Computed values

Q: What does DFT-PBEsol give for BaYLiAg (space group I4/mmm, tetragonal)?
A: The bulk modulus is 30 GPa.

Q: What does DFT-r2SCAN give for Sc5RuZn4 (space group P4/mmm, tetragonal)?
A: The bulk modulus is 93 GPa.

Task: estimate the DFT-r2SCAN result for LaGa2H2 (space group P-3m1).
Answer: bulk modulus 76 GPa

Task: estimate the DFT-r2SCAN result for Au2RhIn (space group P4/mmm, tetragonal).
Answer: bulk modulus 162 GPa

Task: estimate the DFT-r2SCAN result for ZnSO4 (space group I-4, tetragonal).
Answer: bulk modulus 19 GPa

Task: estimate the DFT-r2SCAN result for Zr2SeS2 (space group C2/m, monoclinic).
Answer: bulk modulus 79 GPa

Measurements on BP (F-43m) find a bulk modulus of 172 GPa.
Task: estimate the r²SCAN+rVV10 result for zincblende BP.
Answer: bulk modulus 171 GPa

Task: estimate the DFT-r2SCAN result for Ni2Ir2Pt (space group C2/m, monoclinic).
Answer: bulk modulus 275 GPa

Q: What does DFT-r2SCAN give for CaBi2Se4 (space group Pnma)?
A: The bulk modulus is 50 GPa.

Task: estimate the r²SCAN+rVV10 result for Ba2VBr6 (space group P21/c, monoclinic).
Answer: bulk modulus 26 GPa

Q: What does DFT-r2SCAN give for CrAg3 (space group Pm-3m, cubic)?
A: The bulk modulus is 98 GPa.

Task: estimate the DFT-r2SCAN result for Cr2Mn2Ir3Pt (space group P-4m2, tetragonal).
Answer: bulk modulus 202 GPa

Q: What does r²SCAN+U give for Fe12O13 (space group P1, triclinic)?
A: The bulk modulus is 161 GPa.

Q: What does r²SCAN+rVV10 give for La3GaBr3 (space group Pm-3m, cubic)?
A: The bulk modulus is 49 GPa.

Q: What does r²SCAN+U give for CoFeGe2O6 (space group C2/c, monoclinic)?
A: The bulk modulus is 135 GPa.

Task: estimate the PET-OMAD-S (machine-learned potential) result for Al2SbAs (space group P-6m2, hexagonal) (3:3 superlattice).
Answer: bulk modulus 70 GPa

Task: estimate the DFT-r2SCAN result for Sc6PtAs2S3 (space group C2/m, monoclinic).
Answer: bulk modulus 95 GPa

Task: estimate the DFT-r2SCAN result for O-Ti2NbAl.
Answer: bulk modulus 134 GPa

Q: What does DFT-r2SCAN give for CoPt2Cu (space group P4/mmm, tetragonal)?
A: The bulk modulus is 223 GPa.

Q: What does DFT-r2SCAN give for PdRhTiSe4 (space group Cm, monoclinic)?
A: The bulk modulus is 84 GPa.

Task: estimate the DFT-r2SCAN result for Y3ZnSi3 (space group Imm2, orthorhombic).
Answer: bulk modulus 91 GPa

As measured, LaBi (Fm-3m) has a bulk modulus of 52 GPa (rock salt (B1), powder, high-pressure synchrotron XRD).
Task: estimate the r²SCAN+rVV10 result for rocksalt LaBi.
Answer: bulk modulus 53 GPa

Task: estimate the DFT-r2SCAN result for tetragonal Ta5Si3.
Answer: bulk modulus 230 GPa

Q: What does DFT-r2SCAN give for Sr2AgO3 (space group Immm, orthorhombic)?
A: The bulk modulus is 98 GPa.

Task: estimate the r²SCAN+rVV10 result for Ba6IrPd (space group C2/m, monoclinic).
Answer: bulk modulus 13 GPa

Task: estimate the DFT-r2SCAN result for Ba2CaV2O8 (space group R-3m).
Answer: bulk modulus 84 GPa

Task: estimate the r²SCAN+rVV10 result for Y4As3 (space group R-3m, rhombohedral).
Answer: bulk modulus 65 GPa

Task: estimate the DFT-r2SCAN result for MgIr4Ge6 (space group I-42m, tetragonal).
Answer: bulk modulus 166 GPa

Q: What does DFT-r2SCAN give for ZrCuIn (space group F-43m)?
A: The bulk modulus is 110 GPa.

Q: What does DFT-r2SCAN give for Mg4TiPt5 (space group P4/mmm)?
A: The bulk modulus is 143 GPa.

Task: estimate the r²SCAN+rVV10 result for Ba2Cu2USe5 (space group C2/m, monoclinic).
Answer: bulk modulus 51 GPa

Q: What does r²SCAN+U give for alpha-NaMnO2 (space group C2/m, monoclinic)?
A: The bulk modulus is 105 GPa.